Computed values

crystal & space group & system & theory & remark & result & experimental value \\
\hline
Cd3Hg2Se5 & I-4m2 & - & DFT-PBEsol & - & wavenumber of the lowest-lying optical phonon at the Brillouin zone centre (negative if imaginary) 20.95 cm^-1 & - \\
MgSO$_{4}$ & Pmn2$_{1}$ & - & PET-MAD-S 1.6+D3(BJ) (machine-learned potential) & - & volume per atom 10 Å^3/atom & MgSO4 (Pnma): volume 11.35 Å³/atom (293 K, diffraction) \\
TiV$_{2}$SiC$_{4}$ & P3m1 & +0.75% uniaxial strain along [0001] & DFT (r2SCAN) & - & theoretical band gap 0.0 eV & - \\
MnBaN$_{2}$ & Cmce & - & DFT (r2SCAN) & - & DOS at the Fermi level 0.31 per eV per atom & - \\
TaTiGeC & P6$_{3}$mc & - & DFT (r2SCAN) & metallic, and in good metals electrons carry most of the heat & bulk/shear modulus ratio 2.25; longitudinal acoustic velocity 5.67 km/s; speed of sound (transverse waves) 3.00 km/s; average speed of sound 3.35 km/s; characteristic Debye temperature Θ 417 K; theoretical minimum κ$_{L}$ 1.1 W m⁻¹ K⁻¹ & - \\
Ca5Au2Sn & I4/mcm & - & DFT (r2SCAN) & - & elastic tensor component C$_{11}$ 66.0 GPa; elastic tensor component C$_{12}$ 30.5 GPa; elastic tensor component C$_{13}$ 30.8 GPa; elastic tensor component C$_{33}$ 44.2 GPa; elastic tensor component C$_{44}$ 23.6 GPa; elastic tensor component C$_{66}$ 27.1 GPa & - \\
InSbSe & R$\bar{3}$m & - & optB86b-vdW & - & sliding barrier ΔE$_{slide}$ 1.38 meV Å⁻²; interlayer sliding barrier (at the harder gap if there are two) 1.38 meV Å⁻² & - \\
amorphous Hf$_{0.65}$Al$_{0.35}$O$_{0.73}$N$_{0.73}$ & - & - & r2SCAN+rVV10 & a learned potential made the glass & density 8.22 g/cm^3 & - \\
Ir$_{3}$Si electrode on amorphous Al$_{2}$O$_{3}$ & - & - & DFT (r2SCAN) & a learned potential made the glass & separated-electrode WF 5.01 eV; work of separation with slabs frozen at the interface geometry 1.43 J/m2 & - \\
Ti$_{2}$SrBaSi$_{2}$O$_{10}$ & Pc & - & DFT (r2SCAN) & - & density 4.40 g/cm^3; energy relative to the most stable decomposition products 42 meV per atom; crystal binding energy relative to isolated atoms 6.45 eV atom⁻¹ & - \\
Tm5NiPb3 & P63/mcm & - & DFT (r2SCAN) & - & interband ε$_{2}$ at 0.5 eV 55; interband ε$_{2}$ at 0.75 eV 40; interband ε$_{2}$ at 1 eV 25; interband ε$_{2}$ at 1.25 eV 20; interband ε$_{2}$ at 1.5 eV 20; interband ε$_{2}$ at 2 eV 17 & - \\
amorphous Te$_{40}$Si$_{34}$Ge$_{26}$ & - & - & r2SCAN+rVV10 & a learned potential made the glass & Born effective charge averaged over Ge atoms 1.08 e; Born effective charge averaged over Si atoms 0.80 e; Born effective charge averaged over Te atoms -1.32 e & - \\
rock-salt VO & Fm$\bar{3}$m & - & DFT-PBEsol & - & volume per atom 9 Å^3/atom & volume 8.57 Å³/atom (diffraction) \\
FeCo6Ni & Amm2 & - & DFT (r2SCAN) & - & average QTAIM charge of Fe 0.32 e; average QTAIM charge of Co -0.01 e; average QTAIM charge of Ni -0.25 e & - \\
SnZnAg$_{2}$Te$_{3}$S & Cm & (010) slab, outermost layer Ag, subsurface Te and, on the other side, outermost layer ZnSnTeS, subsurface Ag & r2SCAN+rVV10 & - & mean E$_{surf}$ 0.45 J/m2; mean tensile surface stress averaged over in-plane directions 0.9 N/m & - \\
amorphous Se$_{61}$Ge$_{32}$As$_{7}$ & - & - & r2SCAN+rVV10 & a learned potential made the glass; this method failed its lab check; its conductivities tend to be low & Allen-Feldman thermal conductivity at 600 K 0.165 W m⁻¹ K⁻¹ & - \\
Ir$_{2}$Ag$_{3}$LiO$_{6}$ & C2/m & - & DFT (r2SCAN) & - & elastic tensor component C$_{44}$ 13.4 GPa; elastic tensor component C$_{55}$ 13.6 GPa; elastic tensor component C$_{66}$ 25.3 GPa; elastic tensor component C$_{15}$ -1.2 GPa; elastic tensor component C$_{25}$ 2.1 GPa; elastic tensor component C$_{35}$ 1.0 GPa & - \\
Th$_{7}$PbO$_{16}$ & Fm$\bar{3}$m & (110) slab & DFT (r2SCAN) & - & surface energy per unit area 1.3 J/m2 & - \\
AmO2 & P42/mnm & - & DFT-PBEsol & - & density 10.42 g/cm^3; average nearest-neighbour interatomic distance 2.173 Å; unit-cell parameter a 4.991 Å; cell length c 3.521 Å; smallest separation between any americium atom and another atom 2.173 Å & AmO2 (Fm-3m): density 11.68 g/cm³ \\
CsTlFe2I8 & P-3 & - & r2SCAN+U+rVV10 & - & EFG V$_{zz}$ (Fe) -0.107 ×10²¹ V/m²; asymmetry parameter η of the Fe EFG tensor 0.94 & - \\
amorphous S$_{51}$Si$_{49}$ & - & - & DFT (r2SCAN) & a learned potential made the glass & static relative permittivity ε$_{r}$ 7.00 & - \\
Mo(110) on ZrC(001) (rock salt structure) & - & - & r2SCAN+rVV10 & - & work of separation 3.46 J/m2; adhesion energy W$_{ad}$ (capped at twice the metal's surface energy) 3.46 J/m2; wetting angle θ 88.4 degrees; metal–substrate distance 1.69 Å & - \\
Ti$_{2}$HfO & Cmmm & - & r2SCAN, harmonic & - & maximum phonon frequency (r2SCAN) 556 cm^-1; ω$_{min}$ at cell-doubling q-points (r2SCAN, negative if imaginary) 90 cm^-1; first phonon band gap edge ratio from r2SCAN (upper/lower, 1 when there is no gap) 1.16; volumetric heat capacity at 298 K in the harmonic approximation (r2SCAN) 2.44 MJ/(m³·K) & - \\
Zr4V4Sn3Ge & I4mm & - & DFT-PBEsol & - & near-Fermi-level density of states (DOS, window half-width ≈ 0.4 eV) 0.589 states/eV per atom; maximum zone-centre phonon frequency ω$_{max}$ of the modelled cell 294.0 cm^-1; alloy formation enthalpy from the P4/nmm parent compounds ZrVSn and ZrVGe 15.99 meV per atom & - \\